## KBa$_{3}$Zn$_{3}$Al$_{2}$Si$_{18}$ (No. 195)
r²SCAN results
formation enthalpy: -0.19 eV/atom

## Sn$_{4}$Ge$_{4}$SSe$_{7}$ (No. 6), neutral point defect V$_\text{Ge}$ (site 3 of 3), simulation box of 32 atoms
rVV10 results
calculated max. energy gap near E$_{F}$: 0.632 eV
calculated occupied-unoccupied gap: 0.000 eV

## AlB2-type YSi$_{2}$(11$\bar{2}$0)/PtTe$_{2}$(0001)
r²SCAN+rVV10 results
work of separation: 0.74 J/m²
d$_{min}$ (film–substrate): 3.03 Å
contact potential difference: -0.64 eV

## InVO(PO$_{4}$) (No. 2)
r²SCAN+U results
splitting between the top valence band and the next same-spin band: 0.00 eV

## Co$_{3}$B$_{7}$O$_{13}$Br (No. 9)
r²SCAN results
average volume per atom: 9.2 Å^3/atom
observed: Co3B7O13Br (Pca21): volume = 9.26 Å³/atom (diffraction)

## Sc$_{6}$RhTe$_{2}$ (No. 189)
r²SCAN results
scandium 3d density of states at the Fermi energy per eV per scandium atom: 1.10
rhodium 4d density of states at the Fermi energy per eV per rhodium atom: 0.40
tellurium 5s density of states at the Fermi energy per eV per tellurium atom: 0.007
tellurium 5p density of states at the Fermi energy per eV per tellurium atom: 0.060

## NaHg$_{2}$OsO$_{4}$ (No. 119)
HSE results
maximum absolute site-projected moment within Os spheres: 0.33 Bohr magnetons

## Cr$_{2}$Ni$_{6}$Ru (No. 12)
r²SCAN results
total magnetic moment per atom: 0.00 μB/atom

## Ba$_{2}$AgTeO$_{6}$ (112) surface (No. 87), terminated by O over O and O
r²SCAN results
direction-averaged surface stress (tensile positive): 0.5 N/m

## Sr$_{3}$AlSi$_{3}$ (No. 12)
r²SCAN results
44 component of the elastic stiffness tensor in Voigt notation: 38.7 GPa
55 component of the elastic stiffness tensor in Voigt notation: 32.5 GPa
66 component of the elastic stiffness tensor in Voigt notation: 26.0 GPa
15 component of the elastic stiffness tensor in Voigt notation: -0.6 GPa
25 component of the elastic stiffness tensor in Voigt notation: 3.0 GPa
35 component of the elastic stiffness tensor in Voigt notation: -2.3 GPa

## CrSiSe$_{2}$F (No. 123)
r²SCAN results
logarithmic derivative of the magnetic moment with respect to volume: 0.18
K: 76.6 GPa

## CaNiCu$_{2}$Ga$_{4}$ (No. 166)
r²SCAN results
width of the photon-energy range with hyperbolic dispersion: 0.58 eV
mean interband ε″ (800–2500 nm): 26